Computed values

Formula & Space group & System & Functional & Remark & Result & lab value \\
\hline
wurtzite BeO & P63mc & on the r2SCAN structure & evGW0 & - & calculated least direct gap 11.51 eV & band gap 10.6 eV \\
barium bismuth niobium oxide Ba2BiNbO6 & C2/m & - & DFT-HSE06 & - & calculated least direct gap 3.10 eV & Ba2BiNbO6 (double perovskite, R-3): smallest direct gap 3.24 eV (film, UV-vis transmission and reflection) \\
rubidium erbium copper selenide RbEr2Cu3Se5 & Cmcm & - & DFT-HSE06 & 4f levels left out & calculated least direct gap 2.19 eV; calculated band gap with spin-orbit coupling 1.93 eV & - \\
C7H5BrO2 & C2/c & - & r2SCAN+rVV10 & - & calculated least direct gap 3.37 eV & - \\
cadmium palladium bromide Cd2PdBr8 & C2/m & - & DFT-HSE06 & - & calculated least direct gap 1.74 eV; calculated band gap with spin-orbit coupling 1.49 eV; calculated least direct gap with spin-orbit coupling 1.63 eV & - \\
niobium platinum sulfide Nb2Pt3S8 & Pbam & - & DFT-HSE06 & - & calculated least direct gap 1.15 eV; calculated band gap with spin-orbit coupling 0.89 eV; calculated least direct gap with spin-orbit coupling 1.11 eV & - \\
gallium aluminum phosphide Ga2AlP3 & I-4m2 & - & DFT-r2SCAN & - & calculated least direct gap 2.08 eV & - \\
sodium chloride NaCl & - & - & DFT-HSE06 & - & calculated least direct gap 6.65 eV & band gap 8.8 eV (cubic) \\